Calculated properties

* orthorhombic lead monoxide (space group Pnma), p-type transport: r2SCAN+SOC peak τ-scaled power factor σS²/τ at room temperature 9.2 ×10¹⁰ W/(m K² s), peak τ-scaled power factor σS²/τ at 600 K 29 ×10¹⁰ W/(m K² s), peak τ-scaled power factor σS²/τ at 900 K 48 ×10¹⁰ W/(m K² s)
* monoclinic Zn₃Cd₂MgSe₆ (space group Cm): r2SCAN+D3(BJ)-ATM volume 25.0 Å³/atom
* cubic Be₃Zn₄Ge₃O₁₂S (space group P-43n), F at the O position: the study of a defect in HSE06 (on r2SCAN's structures) HSE06 donor ionization energy 0.96 eV, defect acceptor charge transition level (CTL) relative to EV from the HSE06 hybrid functional 4.09 eV, HSE06 trap depth of the deepest defect level, relative to the nearest band edge 0.96 eV
* cubic BeIr₂Ti (space group Fm-3m): r2SCAN meta-GGA Ti 3d partial density of states at the Fermi level per eV per Ti atom 0.005, Ir 5d partial density of states at the Fermi level per eV per Ir atom 0.031
* monoclinic Ga₃CuZr₂ (space group Cm), (0 0 1) surface: r2SCAN meta-GGA γ_surf 1.65 J m-2
* rock-salt LaN (space group Fm-3m), (100) surface, ending in LaN over LaN: r2SCAN meta-GGA isotropic part of the surface stress tensor (positive for tension) 2.3 N/m
* α-Zr (space group P63/mmc): GGA-PBEsol volume 22.5 Å³/atom; vs observed: volume 23.28 Å³/atom (diffraction)
* monoclinic Np₂AcNa₃Te₆ (space group C2/m): r2SCAN+rVV10 Np-site μ_spin magnitude (incl. SOC) 3.72 Bohr magnetons, total spin magnetization with SOC 7.77 μB per formula unit